{"compound": "CuAuSeS₃", "space_group": "P2₁/m", "method": "HSE", "electronic permittivity": 9.95, "refractive index": 3.16, "birefringence": 0.603, "reflectance below the gap": 0.269, "electronic polarisability [Å³ per formula unit]": 22.0}
{"compound": "Na₂MnSiO₄", "space_group": "Pc", "method": "r²SCAN+U and HSE06", "electronic permittivity": 2.57, "ionic permittivity": 3.06, "refractive index": 1.60, "birefringence": 0.021, "reflectance below the gap": 0.054, "electronic polarisability [Å³ per formula unit]": 8.59}
{"compound": "Lu(OH)₂Cl", "space_group": "P2₁/m", "method": "r²SCAN and r²SCAN+rVV10", "electronic permittivity": 3.37, "ionic permittivity": 5.86, "refractive index": 1.83, "birefringence": 0.076, "reflectance below the gap": 0.087, "electronic polarisability [Å³ per formula unit]": 7.10}
{"compound": "RbCr(C₂O₄)₂·2H₂O", "space_group": "C2/m", "method": "HSE", "electronic permittivity": 2.33, "refractive index": 1.53, "birefringence": 0.246, "reflectance below the gap": 0.043, "electronic polarisability [Å³ per formula unit]": 17.9}
{"compound": "Fe2Pd(P2O7)2", "space_group": "P21/c", "method": "HSE", "electronic permittivity": 3.07, "refractive index": 1.75, "birefringence": 0.035, "reflectance below the gap": 0.075, "electronic polarisability [Å³ per formula unit]": 26.9}
{"compound": "Al₉Si₂O₁₆(BO₃)", "space_group": "Cm", "method": "r²SCAN", "electronic permittivity": 2.68, "ionic permittivity": 4.01, "refractive index": 1.64, "birefringence": 0.025, "reflectance below the gap": 0.058, "electronic polarisability [Å³ per formula unit]": 28.0}
{"compound": "LaRhS₃", "space_group": "Pnma", "method": "r²SCAN", "electronic permittivity": 12.6, "ionic permittivity": 10.3, "refractive index": 3.55, "birefringence": 0.653, "reflectance below the gap": 0.314, "electronic polarisability [Å³ per formula unit]": 18.6}
{"compound": "vacancy-ordered double perovskite Cs2PtCl6", "space_group": "Fm-3m", "method": "r²SCAN and r²SCAN+rVV10", "electronic permittivity": 3.17, "ionic permittivity": 1.66, "refractive index": 1.78, "birefringence": 0.000, "reflectance below the gap": 0.079, "electronic polarisability [Å³ per formula unit]": 26.1, "lab value": "refractive index = 1.757 (on a powder)"}
{"compound": "Sr₆NiRu₂O₁₂", "space_group": "C2/m", "method": "HSE", "electronic permittivity": 4.97, "refractive index": 2.23, "birefringence": 0.172, "reflectance below the gap": 0.145, "electronic polarisability [Å³ per formula unit]": 39.1}
{"compound": "spinel ZnCr2S4", "space_group": "Fd-3m", "method": "HSE", "electronic permittivity": 7.42, "refractive index": 2.72, "birefringence": 0.000, "reflectance below the gap": 0.214, "electronic polarisability [Å³ per formula unit]": 20.4}
{"compound": "Ba₃BiO₃Cl₃", "space_group": "Pnma", "method": "HSE", "electronic permittivity": 3.24, "refractive index": 1.80, "birefringence": 0.039, "reflectance below the gap": 0.082, "electronic polarisability [Å³ per formula unit]": 25.7}
{"compound": "PrTaO4", "space_group": "P21/c", "method": "r²SCAN", "electronic permittivity": 4.67, "refractive index": 2.16, "birefringence": 0.046, "reflectance below the gap": 0.135, "electronic polarisability [Å³ per formula unit]": 10.6}
{"compound": "Ca2NiTe4O10Cl2", "space_group": "P-1", "method": "HSE", "electronic permittivity": 3.74, "refractive index": 1.93, "birefringence": 0.222, "reflectance below the gap": 0.101, "electronic polarisability [Å³ per formula unit]": 35.9}
{"compound": "Ba₂SnS₃F₂", "space_group": "Pnma", "method": "HSE", "electronic permittivity": 3.94, "refractive index": 1.98, "birefringence": 0.100, "reflectance below the gap": 0.109, "electronic polarisability [Å³ per formula unit]": 22.7}
{"compound": "MnZrS₃", "space_group": "P2₁/m", "method": "HSE", "electronic permittivity": 9.10, "refractive index": 3.02, "birefringence": 0.259, "reflectance below the gap": 0.252, "electronic polarisability [Å³ per formula unit]": 16.4}
{"compound": "SrCaSeS", "space_group": "R3m", "method": "r²SCAN and r²SCAN+rVV10", "electronic permittivity": 4.70, "ionic permittivity": 5.82, "refractive index": 2.17, "birefringence": 0.002, "reflectance below the gap": 0.136, "electronic polarisability [Å³ per formula unit]": 14.0}
{"compound": "perovskite CaMnO₃", "space_group": "Pnma", "method": "r²SCAN+U and HSE06", "electronic permittivity": 6.94, "ionic permittivity": 29.1, "refractive index": 2.63, "birefringence": 0.026, "reflectance below the gap": 0.202, "electronic polarisability [Å³ per formula unit]": 8.17}
{"compound": "Ag₂InAlTe₄", "space_group": "I4̄", "method": "r²SCAN and r²SCAN+rVV10", "electronic permittivity": 8.55, "ionic permittivity": 2.16, "refractive index": 2.92, "birefringence": 0.002, "reflectance below the gap": 0.240, "electronic polarisability [Å³ per formula unit]": 43.5}
{"compound": "Rb₃BS₃", "space_group": "P2₁/c", "method": "HSE", "electronic permittivity": 3.14, "refractive index": 1.77, "birefringence": 0.071, "reflectance below the gap": 0.078, "electronic polarisability [Å³ per formula unit]": 20.2}
{"compound": "CsTbSiS₄", "space_group": "P2₁2₁2₁", "method": "r²SCAN and r²SCAN+rVV10", "electronic permittivity": 4.33, "ionic permittivity": 4.56, "refractive index": 2.08, "birefringence": 0.209, "reflectance below the gap": 0.123, "electronic polarisability [Å³ per formula unit]": 23.2}
{"compound": "W₂MoTe₂Se₄", "space_group": "P6̄m2", "method": "r²SCAN and r²SCAN+rVV10", "electronic permittivity": 12.7, "ionic permittivity": 0.49, "refractive index": 3.56, "birefringence": 1.549, "reflectance below the gap": 0.315, "electronic polarisability [Å³ per formula unit]": 39.1}
{"compound": "Al₅C₃N", "space_group": "P6₃/mmc", "method": "r²SCAN", "electronic permittivity": 6.52, "ionic permittivity": 10.9, "refractive index": 2.55, "birefringence": 0.136, "reflectance below the gap": 0.191, "electronic polarisability [Å³ per formula unit]": 15.4}
{"compound": "La3YV4O16", "space_group": "C222", "method": "r²SCAN", "electronic permittivity": 3.93, "ionic permittivity": 8.12, "refractive index": 1.98, "birefringence": 0.203, "reflectance below the gap": 0.109, "electronic polarisability [Å³ per formula unit]": 41.7}
{"compound": "NbFeSb", "space_group": "F-43m", "method": "r²SCAN", "electronic permittivity": 22.0, "ionic permittivity": 18.8, "refractive index": 4.69, "birefringence": 0.000, "reflectance below the gap": 0.421, "electronic polarisability [Å³ per formula unit]": 10.9}